[measured] C3H6O3N4 (Pna21, 64 atoms per cell, 293 K, diffraction): cell volume = 646 Å³
[measured] Fe7Sb10Cl8O18 (P-1, Z = 1, 293 K, diffraction): cell volume = 766 Å³
[measured] CuPH4C4SBrO4 (P21/c, 64 atoms per cell, 291 K, diffraction): cell volume = 808 Å³
[measured] Sm (α, R-3m, hexagonal axes, 9 atoms per cell, 293 K): cell volume = 299 Å³
[measured] BaMn2Sb2 (I4/mmm, Z = 2, single crystal, 6 K, single-crystal neutron diffraction): cell volume = 275 Å³
[measured] MoH8S4N2 (Pnma, 60 atoms per cell, 173 K, diffraction): cell volume = 812 Å³
[measured] LaInAu (P-62m, 9 atoms per cell, diffraction): cell volume = 223 Å³
[measured] InSb (zincblende, F-43m, 8 atoms per cell, 298 K): cell volume = 273 Å³
[measured] KPbO2 (α-NaFeO2 type, R-3m, hexagonal axes, Z = 3, high-temperature phase, stable above 640 C): cell volume = 181 Å³
[measured] K2Si3SnO9 (P63/m, Z = 2, diffraction): cell volume = 412 Å³
[measured] H2C2BrN3 (Pbca, 64 atoms per cell, 296 K, diffraction): cell volume = 868 Å³
[measured] BaGe2S5 (Fd-3m, 128 atoms per cell, diffraction): cell volume = 3310 Å³